Experimental results

When In4Se3 (orthorhombic layered, Pnnm, Z = 4, powder XRD) is measured, the conventional cell volume is 767.9 Å³.
When Tl2Mn2(SO4)3 (langbeinite, P213, Z = 4) is measured, the conventional cell volume is 1070 Å³.
When ThO2 (cubic, Fm-3m, Z = 4) is measured, the conventional cell volume is 175.3 Å³.
Researchers measured Sb2Rh (P21/c, 12 atoms per cell, diffraction) and found that its conventional cell volume is 258.9 Å³.
When Na2In2GeSe6 (Cc, Z = 4, 293 K, diffraction) is measured, the conventional cell volume is 1246 Å³.
When CeO2 (fluorite, Fm-3m, 12 atoms per cell) is measured, the conventional cell volume is 157.6 Å³.
When Dy5Ga3 (I4/mcm, Z = 4, diffraction) is measured, the conventional cell volume is 818.1 Å³.
When Li6PO5Cl (F-43m, 52 atoms per cell, X-ray diffraction) is measured, the conventional cell volume is 556.1 Å³.
When ScP3O9 (I-43d, Z = 16, diffraction) is measured, the conventional cell volume is 2980 Å³.
When V3Ir (Pm-3n, 8 atoms per cell, experimental value quoted from ICSD 104591) is measured, the conventional cell volume is 109.7 Å³.
When AuCN (P6mm, 3 atoms per cell) is measured, the conventional cell volume is 51.36 Å³.
Researchers measured HoBi2IO4 (P4/mmm, Z = 1, diffraction) and found that its conventional cell volume is 145.2 Å³.
Researchers measured BaBr2 (Pnma, Z = 4, diffraction) and found that its conventional cell volume is 406.8 Å³.
When Lu2Sn2O7 (pyrochlore, Fd-3m, Z = 8) is measured, the conventional cell volume is 1091 Å³.
Researchers measured V4Cu3S8 (Cm, 30 atoms per cell, diffraction) and found that its conventional cell volume is 480.7 Å³.
Researchers measured K2ReBr6 (face-centred cubic, Fm-3m, Z = 4) and found that its conventional cell volume is 1118 Å³.